First-principles data

With evGW0, we obtain for InAsS4 (I-4) a theoretical band gap of 3.66 eV.

Calculations on Ba4Mo6O19 (I23) with PBEsol, quasi-harmonic to first order yield a mean linear thermal expansion at 300 K by PBEsol of 5.2 10⁻⁶/K, a mean linear thermal expansion from 300 to 1000 K by PBEsol of 6.2 10⁻⁶/K, a mean Grüneisen parameter at 300 K by PBEsol of 0.79 and a thermal pressure coefficient at 300 K by PBEsol of 1.76 MPa/K.

With PBEsol+DMFT, we obtain for an Al-on-Cu substitution in copper bismuth oxide (I4/mmm) (1 in 5) a largest lasting moment of a d shell in the paramagnet of 0.112 μB and a largest instantaneous moment of a d shell of 0.640 μB.

Calculations on C16H24CaN6O10S4 (P-1) with r2SCAN+rVV10 yield an electrons per atom (filled shells, C 2p) of 2.8, a band centre from the valence band top (filled shells, C 2p) of -5.00 eV, an electrons per atom (filled shells, O 2p) of 5.0, a band centre from the valence band top (filled shells, O 2p) of -3.99 eV, an electrons per atom (filled shells, N 2p) of 3.6 and a band centre from the valence band top (filled shells, N 2p) of -5.61 eV.

Calculations on Ba₂Ga₆O₁₁ (Pnnm) with r²SCAN (remark: without LO-TO splitting) yield a top optical phonon of 806 cm-1.

With r2SCAN+SOC, we obtain for conduction electrons in BaSr₂AsN (P4/mmm) (remark: The undoped crystal's own electrons and holes change the coefficient by 10 μV/K or more up to 10¹⁸ per cm³ at 300 K, up to 10¹⁹ at 600 K and up to 10²⁰ at 900 K, and the second set's often at heavier doping and lower temperature too. Those values hang on the gap, and on giving electrons and holes the same relaxation time. r2SCAN usually makes a gap too narrow. HSE06 gives these bands a gap of 0.50 eV) a Seebeck coefficient at 900 K (doping 1e+18 per cm³) of -42 μV/K, a Seebeck coefficient at 900 K (doping 1e+19 per cm³) of -67 μV/K and a Seebeck coefficient at 900 K (doping 1e+20 per cm³) of -144 μV/K.

In experiments on Ce2O2S (P-3m1), the density is 6 g/cm³ (hexagonal, 298 K). Calculations on Ce₂O₂S (P-3m1) with r²SCAN yield an energy above hull of 0.0 meV/atom, a cohesive energy of 6.70 eV/atom and a density of 6.02 g/cm³.

With r²SCAN, we obtain for La₂Ir₂Ga₃ (C2/m) an electrons per atom (filled shells, La 5d) of 2.1, a band centre from the Fermi level (filled shells, La 5d) of -2.66 eV, an electrons per atom (filled shells, La 4f) of 0.2, a band centre from the Fermi level (filled shells, La 4f) of -1.85 eV, an electrons per atom (filled shells, Ir 5d) of 8.0 and a band centre from the Fermi level (filled shells, Ir 5d) of -2.79 eV.

With r²SCAN, we obtain for GdZrAu₂Ga₂ (P-6m2) a permittivity at 633 nm (ε1) of 4.4 and a permittivity at 633 nm (ε2) of 21.

Calculations on Ba₂SrZn₂Ga₂ (R-3m) with r2SCAN+rVV10 yield a bulk modulus of 18 GPa.

With r2SCANh, we obtain for Rb₂LaSbTe₃S (Pm) a theoretical smallest direct gap of 2.304 eV.

With PBE0, we obtain for Sc on Hf's site next to Sr on Hf's site in monoclinic HfO2 (P21/c) (remark: the host may rearrange around Sc_Hf–Sr_Hf(-1)) a transition level above valence band (-1/-3) of 2.07 eV.

With r2SCAN+SOC, we obtain for electrons in Ga2P3O9F3 (P63/m) a Seebeck coefficient at 600 K (doping 1e+18 per cm³) of -507 μV/K, a Seebeck coefficient at 600 K (doping 1e+19 per cm³) of -311 μV/K and a Seebeck coefficient at 600 K (doping 1e+20 per cm³) of -134 μV/K.

Calculations on LiGaAs₂O₇ (C2) with r²SCAN yield a mean phonon frequency (Li) of 303 cm-1, a mean phonon frequency (Ga) of 229 cm-1, a mean phonon frequency (As) of 333 cm-1 and a mean phonon frequency (O) of 479 cm-1.

Calculations on K₂AuAs (Cmcm) with r2SCAN+rVV10 yield a mean Bader charge (K) of 0.75 e, a mean Bader charge (Au) of -0.55 e and a mean Bader charge (As) of -0.96 e.

With HSE06, we obtain for Ti₄NiAg (P4/mmm) (-2% biaxial strain in the (110) plane) a volume of 15.5 Å³/atom.

Calculations on Hf2TiSi2 (P4/mbm) with r²SCAN yield a mean Bader charge (Hf) of 1.24 e, a mean Bader charge (Ti) of 1.02 e and a mean Bader charge (Si) of -1.75 e.

Calculations on KLuP₂S₆ (P-1) with r2SCAN shifted to the HSE06 gap yield an onset of direct absorption at 1 per μm of 3.77 eV, a theoretical onset above band gap of 0.14 eV, an onset of direct absorption at 10 per μm of 4.19 eV, a direct absorption at 589 nm of 0.00 per μm and an efficiency of an ideal solar cell 0.5 μm thick by direct absorption of 0.4 %.

With r²SCAN, we obtain for magnesium selenide (P4₂/mnm) (remark: without LO-TO splitting) a top optical phonon of 316 cm-1.

As measured, C6H2Cl2INO2 (Pnma) has a volume of 15.52 Å³/atom (90 K, diffraction). With r2SCAN+rVV10, we obtain for C₆H₂Cl₂INO₂ (Pnma) a volume of 15.1 Å³/atom.

With r²SCAN, we obtain for Sc4CoCu2 (Cmmm) a shear modulus of 42.8 GPa, a Young's modulus of 109 GPa, a Poisson ratio of 0.27, a density of 4.72 g/cm³, a hydrostatic bulk modulus of 80.5 GPa and a universal anisotropy index of 0.43.

Calculations on Fe₃Cr₂V(PO₄)₆ (P1) with r2SCAN+U shifted to the HSE06 gap yield a refractive index at 589 nm (at 58° from c) of 1.87, a refractive index at 589 nm (at 53° from b) of 1.88 and a refractive index at 589 nm (at 35° from c) of 1.93.

Calculations on a Nb-on-Zr substitution in 1T-zirconium disulfide (in the growth that favours it most) with r2SCAN+rVV10 with HSE06 band edges yield a formation energy with Fermi level at valence band top (charge +1) of -0.35 eV, a formation energy with Fermi level at valence band top (charge 0) of 0.77 eV and a formation energy with Fermi level at valence band top (charge -1) of 2.17 eV.

As measured, C5H7N3O4 (P-1) has a volume of 9.92 Å³/atom (173 K, diffraction). With r2SCAN+rVV10, we obtain for C₅H₇N₃O₄ (P-1) a volume of 9.2 Å³/atom.

With r²SCAN, we obtain for Mg7Zn3 (P63mc) a mean Bader charge (Mg) of 1.08 e and a mean Bader charge (Zn) of -2.53 e.

Calculations on AuCu3-type UGe₃ with r²SCAN yield a colour CIELAB (L*) of 84, a colour CIELAB (a*) of -1, a colour CIELAB (b*) of 2 and a colour CIELAB (C*) of 2.

Calculations on the 57Fe Mössbauer spectrum of NdFe4P12 (Im-3) with r²SCAN yield an isomer shift against α-iron (Fe) of 0.02 mm/s, a quadrupole splitting (Fe) of 0.48 mm/s, a field gradient Vzz (Fe) of 2.89 ×10²¹ V/m² and a field gradient's asymmetry (Fe) of 0.00.

Calculations on NaMg₂(SO₃)₂(OH)·H₂O (P-1) with r2SCAN+rVV10 and r2SCAN yield an electron Frohlich coupling of 6.10, a hole Frohlich coupling of 7.88 and a mean longitudinal polar phonon of 61 meV.

Calculations on BaMn2P2 (I4/mmm) with PBE0 (remark: in its own antiferromagnetic order) yield a net moment of 0.00 μB/atom.

Calculations on Sr₂GeSe₄ (P2₁) with r2SCAN+rVV10 and r2SCAN yield an elastic constant (C11) of 62.8 GPa, an elastic constant (C12) of 20.1 GPa, an elastic constant (C13) of 23.7 GPa, an elastic constant (C22) of 51.6 GPa, an elastic constant (C23) of 18.3 GPa and an elastic constant (C33) of 64.3 GPa.

With r²SCAN, we obtain for Cu₂MgTiSe₄ (I-42m) a strongest infrared line of 265 cm-1, a strongest infrared line's intensity of 905 km/mol, a total infrared intensity of 2115 km/mol and a highest polar longitudinal frequency of 352 cm-1.

With r²SCAN, we obtain for a neutral missing Sb atom (site 7 of 8) in Ga₇AlSb₈ (R3m) (48-atom cell) a mean outward shift of the defect site's first shell of neighbours of -0.451 Å and a largest shift of a host atom of 0.799 Å.